DFT results

crystal, symmetry, functional, remark, enthalpy of formation [eV per atom], lab value
HfMoSi, Pnma, r²SCAN, -, -0.7, -
Li2ZnGeTe4, I-4, r2SCAN+rVV10, doubtful: it includes the strain energy of another functional's geometry, -0.6, -
Zn3HgO4, Pmn2_1, r²SCAN, -, -1.3, -
In2BAl2P5, I-4m2, r²SCAN, -, -0.3, -
AlSnO2, P212121, r2SCAN+rVV10, -, -2.1, -
Ba2PtIn, Amm2, r²SCAN, -, -0.7, -
IrSr2RbO5, Immm, r²SCAN, -, -2.0, -
Ga2In2AsSb3, Pmm2, TPSS, doubtful: it includes the strain energy of another functional's geometry, -0.1, -
Ni9MnSb2, P4/mmm, r²SCAN, -, -0.1, -
Ru2Y5, C2/c, r²SCAN, -, -0.3, "formation enthalpy = -191.1 kJ/mol (powder, direct synthesis calorimetry at 1473 K)"
half-Heusler titanium nickel stannide, -, r²SCAN, -, -0.6, -
NbLiRbF6, P-31c, r²SCAN, -, -3.2, -
Sr3Te2O9, P6_3/mmc, r²SCAN, -, -2.1, -
Y5SiS4, I4/m, HSE06, -, -2.0, -
AlGaIn3P5, R3m, r²SCAN, -, -0.4, -
Ba2AuCu, R3m, PBEsol, -, -0.4, -